DFT results

r²SCAN+U+rVV10 run on Tl₂AgMnCl₅ in Cmc2₁ finished: heat of formation = -1.19 eV/atom
RPA@r²SCAN run on HfTiVN₃ in Imm2 (remark: doubtful: it includes the strain energy of another functional's geometry) finished: heat of formation = -1.52 eV/atom
r²SCAN run on Nb2Rh2GaSb in I-42d finished: heat of formation = -0.62 eV/atom
r²SCAN run on SrNiAs in P-6m2 finished: heat of formation = -0.88 eV/atom
r²SCAN run on Y₂ScSbO₇ in Imma finished: heat of formation = -3.22 eV/atom
r²SCAN run on Zn₂InNO₂ in Cmc2₁ finished: heat of formation = -1.09 eV/atom
r²SCAN run on Ga₂Te₃ in Cc finished: heat of formation = -0.40 eV/atom [experiment: Ga2Te3 (α, F-43m): formation enthalpy -239 kJ/mol, or -0.495 eV/atom]
r²SCAN+rVV10 run on Ag₂CuAsTe₄ in I-4 finished: heat of formation = 0.00 eV/atom
r²SCAN+rVV10 run on Pb₃Te₂Se in P-3m1 finished: heat of formation = -0.54 eV/atom
r²SCAN run on CaRuGa4 in Pmma finished: heat of formation = -0.44 eV/atom
WC run on half-Heusler ScPtSb in F-43m finished: heat of formation = -1.19 eV/atom
MS2 run on Heusler Ni₂TiGa finished: heat of formation = -0.55 eV/atom [experiment: formation enthalpy -170 kJ/mol, or -0.441 eV per atom (by high-temperature direct reaction calorimetry)]